DFT results

Task: estimate the r2SCAN meta-GGA result for nickel tungsten oxide [P2/c] (under 6 GPa).
Answer: hole mass (harmonic mean over directions) 1.633 m_e and largest spin moment on one atom 1.648 μB
In experiments on NiWO4 (P2/c), the ordered moment is 2.25 μB (for Ni, by neutron diffraction, on a single crystal).

Q: What does r2SCAN+rVV10 give for P6/mmm LaGa2(10-11) on Pnma NiSi(111)?
A: The work of separation is 2.90 J/m², the shortest distance across is 2.37 Å and the contact potential is -0.832 eV.

Task: estimate the r2SCAN meta-GGA result for Ta<sub>2</sub>Mo<sub>3</sub> [P4/mmm].
Answer: elastic constant (C11) 427 GPa, elastic constant (C12) 161 GPa, elastic constant (C13) 159 GPa, elastic constant (C33) 423 GPa, elastic constant (C44) 75.8 GPa and elastic constant (C66) 75.8 GPa

Task: estimate the TASK result for ordered Cs<sub>2</sub>AuAs<sub>0.5</sub>P<sub>0.5</sub> [Amm2] (-1.6% strain applied along the [100] axis).
Answer: hole mass (harmonic mean over directions) 1.172 m_e

Task: estimate the MACE-MPA-0 (machine-learned potential) result for Ni10CuPd [P-6m2].
Answer: bulk modulus 188 GPa

Q: What does PET-OMat-S (machine-learned potential) give for Zr<sub>5</sub>MnRh<sub>4</sub> [P4/mmm]?
A: The shear modulus (Hill average) is 35.15 GPa, the Young's modulus (Hill average) is 98.26 GPa, the elastic constant C11 is 191.1 GPa, the elastic constant C12 is 138.6 GPa, the elastic constant C13 is 143.2 GPa and the elastic constant C33 is 212.8 GPa.

Task: estimate the PBE0 result for beryllium on the boron site adjacent to magnesium on the boron site in h-boron nitride (remark: Be_B–Mg_B(0) has rearranged away from the named sites).
Answer: binding energy (positive if they attract) (Be_B(-1) + Mg_B(+1) → Be_B–Mg_B(0)) 1.42 eV

Task: estimate the r2SCAN meta-GGA result for CaFeTeO<sub>6</sub> [C2].
Answer: formation energy -1.79 eV per atom

Q: What does HSE06 hybrid DFT give for CH<sub>3</sub>NH<sub>3</sub>SnCl<sub>3</sub> [Pm]?
A: The computed band gap is 2.78 eV.

Q: What does r2SCAN with HSE06's shift give for melt-quenched amorphous GeSiAsS (atomic ratio Ge:Si:As:S = 20:15:17:48) (remark: a learned potential made the glass)?
A: The refractive index at 1550 nm is 2.561.

Q: What does HSE06 with spin–orbit coupling give for MgGa<sub>2</sub>SiAs<sub>4</sub> [I-42m]?
A: The undoped Seebeck coefficient (a, 900 K) is -544 μV/K and the undoped Seebeck coefficient (c, 900 K) is -382 μV/K.

Task: estimate the vdW-DF3-opt2 result for Na<sub>2</sub>CsNbO<sub>4</sub> [I-42m] ((001) plane strained biaxially by -2%).
Answer: lowest optical phonon at the zone centre (negative if imaginary) 91.58 cm⁻¹

Q: What does r2SCAN shifted to the HSE06 gap give for Na<sub>2</sub>In<sub>2</sub>B<sub>2</sub>P<sub>4</sub>O<sub>16</sub>(OH)<sub>2</sub> [P2<sub>1</sub>/c]?
A: The refractive index at long wavelengths is 1.60, the electronic permittivity is 2.57, the refractive index at 589 nm is 1.61, the birefringence at long wavelengths is 0.016, the birefringence at 589 nm is 0.016 and the Abbe number is 77.

Q: What does r2SCAN meta-GGA give for LaZnBiO [P4/nmm]?
A: The electron density of states mass is 0.33 m_e, the effective density of conduction states at 300 K is 4.7e+18 per cm³, the distance to the next conduction band is 1.04 eV, the hole mass is 0.29 m_e, the hole density of states mass is 1.7 m_e and the effective density of valence states at 300 K is 5.5e+19 per cm³.

Q: What does TM give for SnTaVS<sub>6</sub> [P-31c]?
A: The density of states within about 0.4 eV of the Fermi level is 0.438 states/eV per atom, the spin polarisation near the Fermi level is 53.24 % and the largest spin moment on one atom is 1.305 μB.

Q: What does r2SCAN meta-GGA give for Zr<sub>6</sub>NiSn<sub>2</sub>H<sub>10</sub> [P-62c]?
A: The unscreened plasma energy of free electrons is 1.57 eV, the least unscreened plasma energy over polarisations is 1.51 eV, the lowest plasmon is 18.09 eV, the sunlight absorbed by an opaque piece is 45 %, the daylight through a 10 nm film is 26 % and the width of hyperbolic range is 0.00 eV.

Task: estimate the r2SCAN+rVV10 result for the (01-13) facet of Ge<sub>2</sub>Sb<sub>2</sub>Se<sub>5</sub> [P-3m1] (terminated by GeSbSe<sub>2</sub> over Se).
Answer: tensile surface stress averaged over directions -0.2 N/m

Q: What does r2SCAN meta-GGA give for lead uranate [Pbcm] (at a temperature of 300 K)?
A: The lattice thermal conductivity within one 100 nm grain (a) is 0.85 W/(m K), the lattice thermal conductivity within one 100 nm grain (b) is 1.7 W/(m K) and the lattice thermal conductivity within one 100 nm grain (c) is 1.8 W/(m K).

Q: What does r2SCAN+rVV10 shifted to the HSE06 gap give for C<sub>6</sub>H<sub>14</sub>Cl<sub>2</sub>N<sub>2</sub>O<sub>2</sub>Pt [Pc]?
A: The refractive index at long wavelengths is 1.75, the electronic permittivity is 3.07, the refractive index at 589 nm is 1.78, the birefringence at long wavelengths is 0.148, the birefringence at 589 nm is 0.169 and the Abbe number is 32.

Task: estimate the r2SCAN+rVV10 result for sodium monouranate [P4/mmm].
Answer: density 4.88 g/cm³, energy above competing phases 100 meV/atom and cohesive energy 5.54 eV/atom
As measured, Na2UO4 (orthorhombic, Fmmm) has a density of 5.51 g/cm³.

Q: What does r2SCAN meta-GGA give for the (01-18) facet of ordered Zr<sub>0.75</sub>Ti<sub>0.25</sub>N [R-3m] (terminated by Zr<sub>3</sub>TiN<sub>4</sub> over Zr<sub>3</sub>TiN<sub>4</sub>)?
A: The surface energy is 1.51 J/m².

Q: What does r2SCAN meta-GGA give for Sr<sub>2</sub>P<sub>3</sub> [Pnna]?
A: The width of hyperbolic range is 0.38 eV and the mean interband ε2 from 800 to 2500 nm is 5.3.

Task: estimate the r2SCAN+rVV10 result for rhombohedral RbDyO<sub>2</sub> (10-11)/cubic GaAs (110).
Answer: work of separation 0.846 J/m², shortest distance across 1.86 Å and interface dipole -3.10 eV

Q: What does r2SCAN+U give for LiNbO3-type lead nickelate?
A: The energy above hull is 0.0 meV/atom, the density is 8.81 g/cm³ and the formation energy with spin-orbit coupling is -1.100 eV/atom.